According to r2SCAN, sodium iridium telluride (NaIrTe2) (space group P-3m1) has a mh* (harmonic average over directions) of 0.577 m₀.
At the r2SCAN level, cerium iridium germanide (CeIrGe3) (space group I4mm) shows a calculated band-gap energy (incl. SOC) of 0.00 eV. When CeIrGe3 (I4mm) is measured, the band gap is 0 eV (a metal, no gap).
At the r2SCAN level, intermetallic TaNb2Mo2 (space group I4/mmm) shows a shear modulus G of 63 GPa and a Young's modulus of 172 GPa.
At the r2SCAN shifted to the HSE06 gap level, Sr2(HF)2(HF2)2(PF6)F (space group P4122) shows a refractive index in the long-wavelength limit of 1.38, an ε∞ of 1.89, an index of refraction at 589 nm of 1.38, a Δn(λ → ∞) of 0.021, a double refraction for 589 nm light of 0.021 and a νd of 130.
At the r2SCAN level, intermetallic Sc6NbAl5 (space group Immm) shows an average Bader charge of Sc of 1.31 e, an average Bader charge of Nb of -1.08 e and an average Bader charge of Al of -1.36 e.
According to r2SCAN, intermetallic Sc2RhSn (space group P4/mmm) has a bare conduction-electron plasma energy Ep of 4.08 eV, a minimum Drude plasma frequency over polarization directions of 3.92 eV, a lowest bulk plasmon energy of 13.13 eV, a −Re(ε)/Im(ε) at a wavelength of 633 nm of 0.02, a solar absorptivity of the opaque material of 44 % and a luminous transmittance T_lum for a 10 nm thin film of 22 %.
At the r2SCAN level, intermetallic MgNbNi2 (space group P4/mmm) shows an electric field gradient (EFG) Vzz at magnesium nuclei of -0.05 ×10²¹ V/m², an asymmetry parameter of the electric field gradient at Mg of 0.00, a magnitude of e²qQ/h at the Mg site of 0.256 MHz, a highest ν_NQR(Mg) of 0.077 MHz, an electric field gradient (EFG) Vzz at niobium nuclei of -2.08 ×10²¹ V/m² and an asymmetry parameter of the electric field gradient at Nb of 0.00.
At the r2SCAN level, calcium zinc oxide (Ca4ZnO5) (space group C2/m) shows a total magnetic moment per atom of 0.00 μB/atom.
At the G0W0 with spin-orbit coupling level, strontium gallium oxide (Sr3Ga2O6) (space group I4/mmm) shows a calculated band-gap energy of 3.41 eV.
At the r2SCAN with HSE06 band edges level, substitutional S on the O site (SO) in rutile HfO2 (at the defect's most favorable μ limit) (remark: further charges may be stable) shows a defect formation energy at mid-gap of 2.00 eV.
According to r2SCAN, intermetallic Ca3PdGa2 (space group Pnma) has an ωp of 2.91 eV, a √⟨v_F²⟩ of 3.66 ×10⁵ m/s, a ρλ of 22.6 ×10⁻¹⁶ Ω m², a smallest intraband plasma frequency of 1.98 eV, a maximum plasma energy ħω_p of 4.18 eV and a resistivity × MFP along the best axis of 11.5 ×10⁻¹⁶ Ω m².
According to r2SCAN shifted to the HSE06 gap, lithium praseodymium cobalt hydride (Li2PrCoH8) (space group P-3m1) has a refractive index in the long-wavelength limit of 2.27, an ε∞ of 5.16, an index of refraction at 589 nm of 2.43, a Δn(λ → ∞) of 0.047, a double refraction for 589 nm light of 0.016 and an absorption threshold for vertical transitions at α = 1 μm⁻¹ of 2.92 eV.